{"formula": "ZrNi2Si2", "sg": "Fmmm", "xc": "PET-OMAD-S (machine-learned potential)", "mean coefficient of linear thermal expansion at T = 300 K [×10⁻⁶ K⁻¹]": 10.46, "overall Grueneisen parameter (T = 300 K)": 1.926, "Cp (300 K) [J/(mol K)]": 110.95, "entropy at 298.15 K [J/(mol K)]": 125.45}
{"formula": "Ba3Cu2Cd4Ge6", "sg": "I4/mmm, #139", "xc": "PET-MAD, harmonic (on a structure that the potential relaxed and DFT didn't)", "first phononic band gap edge ratio from a machine-learned interatomic potential (upper/lower, 1 when there is no gap)": 1.07, "vibrational zero-point energy calculated with a machine learning force field [meV atom⁻¹]": 19.8, "vibrational entropy at 298 K by a learned potential [J/(mol K)]": 663, "harmonic phonon heat capacity at 298 K calculated with a machine-learned potential [J/(mol K)]": 364}
{"formula": "Hf2BN", "sg": "R-3m, #166", "xc": "PBEsol, quasi-harmonic to first order, at constant pressure", "Cp at 300 K (PBEsol) [J/(mol K)]": 78.0}
{"formula": "TaW2Ti", "sg": "Pmmm, #47", "xc": "PET-OMAD-S (machine-learned potential)", "frequency of the lowest Γ-point optical mode (negative values denote imaginary frequencies) [cm^-1]": 114.3, "mean coefficient of linear thermal expansion at T = 300 K [×10⁻⁶ K⁻¹]": 7.021, "overall Grueneisen parameter (T = 300 K)": 1.776, "Cp (300 K) [J/(mol K)]": 96.04, "entropy at 298.15 K [J/(mol K)]": 141.32}
{"formula": "BaAl4", "sg": "Fmmm, #69", "xc": "PET-OMAD-S (machine-learned potential)", "mean coefficient of linear thermal expansion at T = 300 K [×10⁻⁶ K⁻¹]": 16.14, "overall Grueneisen parameter (T = 300 K)": 1.429, "Cp (300 K) [J/(mol K)]": 117.85, "entropy at 298.15 K [J/(mol K)]": 159.00}
{"formula": "ordered Sr0.5Ca0.5I0.5Br1.5", "sg": "P21, #4", "xc": "a learned potential, harmonic, at constant volume, on a structure that the potential relaxed and DFT didn't", "harmonic phonon heat capacity at 298 K calculated with a machine-learned potential [J/(mol K)]": 72.9}
{"formula": "BaSb2O4", "sg": "C2221, #20", "xc": "a learned potential, harmonic, at constant volume, on a structure that the potential relaxed and DFT didn't", "harmonic phonon heat capacity at 298 K calculated with a machine-learned potential [J/(mol K)]": 143.5}
{"formula": "AlBAs2", "sg": "R3m, #160", "xc": "PET-OMAD-S (machine-learned potential)", "frequency of the lowest Γ-point optical mode (negative values denote imaginary frequencies) [cm^-1]": 82.14, "mean coefficient of linear thermal expansion at T = 300 K [×10⁻⁶ K⁻¹]": 4.894, "in-plane (⊥ c) coefficient of linear thermal expansion at 300 K [×10⁻⁶ K⁻¹]": 9.059, "CTE ∥ c at 300 K [×10⁻⁶ K⁻¹]": -3.436, "overall Grueneisen parameter (T = 300 K)": 0.658, "Cp (300 K) [J/(mol K)]": 82.28}
{"formula": "Dy2Cu2As", "sg": "P63/mmc, #194", "xc": "PBEsol, quasi-harmonic to first order, at constant pressure, with the electrons' part, if any", "Cp at 300 K (PBEsol) [J/(mol K)]": 123.5}
{"formula": "BaMg2P2", "sg": "P-3m1, #164", "xc": "PET-OMAD-S (machine-learned potential)", "entropy at 298.15 K [J/(mol K)]": 148.10}
{"formula": "AlBN2", "sg": "P-4m2", "xc": "DFT (PBEsol)", "frequency of the lowest Γ-point optical mode (negative values denote imaginary frequencies) [cm^-1]": 423.5, "mean coefficient of linear thermal expansion at T = 300 K [×10⁻⁶ K⁻¹]": 3.321, "in-plane (⊥ c) coefficient of linear thermal expansion at 300 K [×10⁻⁶ K⁻¹]": 3.914, "CTE ∥ c at 300 K [×10⁻⁶ K⁻¹]": 2.136, "overall Grueneisen parameter (T = 300 K)": 1.002, "Cp (300 K) [J/(mol K)]": 51.84}
{"formula": "K6Gd4O9", "sg": "P2/m", "xc": "a learned potential, harmonic, at constant volume, on a structure that the potential relaxed and DFT didn't", "harmonic phonon heat capacity at 298 K calculated with a machine-learned potential [J/(mol K)]": 418}
{"formula": "YNiIr3Pt", "sg": "P-6m2, #187", "case": "element: Y", "xc": "a learned potential, harmonic, at constant volume, on a structure that the potential relaxed and DFT didn't", "harmonic phonon heat capacity at 298 K calculated with a machine-learned potential [J/(mol K)]": 143.4}
{"formula": "wurtzite ZnS", "case": "under 2.5 GPa", "xc": "PET-OMAD-S (machine-learned potential)", "entropy at 298.15 K [J/(mol K)]": 57.54, "measured": "ZnS (F-43m) at ambient pressure: standard entropy = 57.7 J/(mol K) (298.15 K, evaluated table of thermochemical data)"}
{"formula": "In2AlPSb2", "sg": "I-4m2, #119", "xc": "DFT (PBEsol)", "frequency of the lowest Γ-point optical mode (negative values denote imaginary frequencies) [cm^-1]": 46.27, "mean coefficient of linear thermal expansion at T = 300 K [×10⁻⁶ K⁻¹]": 4.709, "overall Grueneisen parameter (T = 300 K)": 0.573, "Cp (300 K) [J/(mol K)]": 139.98, "entropy at 298.15 K [J/(mol K)]": 221.22}
{"formula": "SmCuO3", "sg": "R-3c, #167", "xc": "PBEsol, harmonic, at constant volume", "vibrational heat capacity at 298 K from PBEsol harmonic phonon calculations [J/(mol K)]": 102.0}